Benchmark for antifluorite Mg2Pb

### C11
| source | value | notes |
|---|---|---|
| optB86b-vdW | 64.8 GPa | calculated |
| r2SCAN+D3(BJ) | 82.71 GPa | calculated |
| SevenNet-0 (machine-learned potential) | 46.72 GPa | calculated |
| HSE06 | 77.7 GPa | calculated |
| PBE0 | 79.2 GPa | calculated |
| PBE | 54.3 GPa | calculated |
| vdW-DF-cx | 67.2 GPa | calculated |
| CHGNet 0.3.0 (machine-learned potential) | 32.11 GPa | calculated |
| r2SCAN+D4 | 81.6 GPa | calculated |
| B3LYP | 74.7 GPa | calculated |
| MACE-MPA-0 (machine-learned potential) | 47.61 GPa | calculated |
| PBEsol | 65.37 GPa | calculated |
| rVV10 | 53.7 GPa | calculated |
| LDA | 72.43 GPa | calculated |
| lab | 71.7 GPa | - |

### Formation energy
| source | value | notes |
|---|---|---|
| revTPSS | -0.033 eV/atom | calculated |
| PET-MAD-S 1.6 (machine-learned potential) | -0.171 eV/atom | calculated |
| RPBE | -0.048 eV/atom | calculated |
| LDA | -0.129 eV/atom | calculated |
| PBE | -0.063 eV/atom | calculated |
| HSE06 | -0.149 eV/atom | calculated |
| r2SCAN+D4 | -0.186 eV/atom | calculated |
| PBE0 | -0.166 eV/atom | calculated |
| PBEsol | -0.106 eV/atom | calculated |
| HSEsol | -0.169 eV/atom | calculated |
| HSE06, corrected for spin-orbit coupling | -0.166 eV/atom | calculated |
| r2SCAN | -0.173 eV/atom | calculated |
| PET-OMATPES (a learned potential that was trained on r2SCAN), at its own relaxed structure and not DFT's | -0.175 eV/atom | calculated |
| HSE06+D3 | -0.13 eV/atom | calculated |
| lab | -52.72 kJ/mol, or -0.1821 eV/atom | formation enthalpy, antifluorite, 300 K |
| lab | -53 kJ/mol, or -0.183 eV/atom | formation enthalpy |

### Entropy at 300 K
| source | value | notes |
|---|---|---|
| PET-OMAD-S (machine-learned potential) | 114.8 J/(K mol Mg2Pb) | calculated |
| PBEsol | 114.2 J/(K mol Mg2Pb) | calculated |
| lab | 119.3 J/(mol K) | standard entropy, 298 K |
| lab | 28.5 cal/(mol K) | standard entropy, 298 K |
| lab | 119.2 J/(mol K) | standard entropy, cubic, 298 K |

### Melting point
| source | value | notes |
|---|---|---|
| r2SCAN | 879.5 K | calculated |
| lab | 538 °C, or 811 K | - |
| lab | 550 °C, or 823 K | cubic |
| lab | 549 °C, or 822 K | antifluorite, congruent |
| lab | 551 °C, or 824 K | - |

### Volume
| source | value | notes |
|---|---|---|
| PBEsol, at 300 K with vibrations, on the crystal relaxed again in that | 27.16 Å³/atom | calculated |
| PBE+D3(BJ) | 25.98 Å³/atom | calculated |
| PET-OMat-S (machine-learned potential) | 27.51 Å³/atom | calculated |
| SCAN | 26.42 Å³/atom | calculated |
| HSE06 | 26.61 Å³/atom | calculated |
| PET-OMATPES (a learned potential that was trained on r2SCAN), at its own relaxed structure and not DFT's | 26.55 Å³/atom | calculated |
| LDA | 25.57 Å³/atom | calculated |
| TPSS | 27.14 Å³/atom | calculated |
| MS2 | 26.61 Å³/atom | calculated |
| r2SCAN | 26.48 Å³/atom | calculated |
| PBEsol | 26.53 Å³/atom | calculated |
| PBE0 | 26.53 Å³/atom | calculated |
| vdW-DF2 | 29.64 Å³/atom | calculated |
| PBE | 27.59 Å³/atom | calculated |
| lab | 26.62 Å³/atom | diffraction |